Calculated properties

r2SCAN predicts that orthorhombic lanthanum rhodate has a theoretical band gap of 0.84 eV. Experimentally, it has a band gap of 1.6 eV.
HSE06 predicts that a substitutional Ga impurity at the Al site in amorphous Al25Si12.5O62.5 (mean over sites) (remark: this method failed its lab check; a learned potential made the glass; HSE06 spreads holes too much in silica) has an effective correlation energy U (charge -1) of -0.98 eV.
r2SCAN predicts that ordered YAgGe0.5Si0.5 [P-6m2] has a permittivity at 633 nm (ε1) of -2.5 and a permittivity at 633 nm (ε2) of 24.
PBEsol gives BLaNNi [P4/nmm] a resistivity at 300 K of a square wire 8 nm wide of 30.1 μΩ cm.
r2SCAN predicts that SrCO3 [R3m] (remark: without LO-TO splitting) has a highest zone-center phonon frequency of 1437 cm-1. In the lab, SrCO3 (Pnma) shows a highest zone-centre phonon of 1546 cm⁻¹ (298 K, Raman spectroscopy).
r2SCAN gives RbNa2AuO2 [Pnnm] a bulk modulus of 35 GPa.
r2SCAN+rVV10 predicts that RbInGe2Br8 [P-1] has a volume of 33.5 Å³/atom.
r2SCAN+SOC predicts that Cd2S3Sn [C2/c] (remark: doubtful: it includes the strain energy of another functional's geometry) has an energy relative to the Immm order of -11.09 meV/atom.
r2SCAN+U and HSE06 gives Mn2O8V3 [C2/m] an electronic permittivity of 5.22, an ionic permittivity of 21.4, a refractive index of 2.28, a birefringence of 0.415, a reflectance below the gap of 0.153 and an electronic polarisability of 19.9 Å³ per formula unit.
r2SCAN predicts that a (121)-oriented surface of FeGdMnO5 [Pbam] has a surface energy of 1.47 J/m2.
r2SCAN predicts that phenakite-type FLiBe (at 600 K) has a lattice thermal conductivity (a) of 1.9 W/(m K), a lattice thermal conductivity (b) of 1.9 W/(m K) and a lattice thermal conductivity (c) of 2.3 W/(m K).
r2SCAN + spin-orbit coupling predicts that holes in GeMg2N4Ti [Pmn2_1] has a Seebeck coefficient at 900 K (doping 1e+18 per cm³) of 804 μV/K, a Seebeck coefficient at 900 K (doping 1e+19 per cm³) of 606 μV/K, a Seebeck coefficient at 900 K (doping 1e+20 per cm³) of 409 μV/K and a Seebeck coefficient at 900 K (doping 1e+21 per cm³) of 219 μV/K.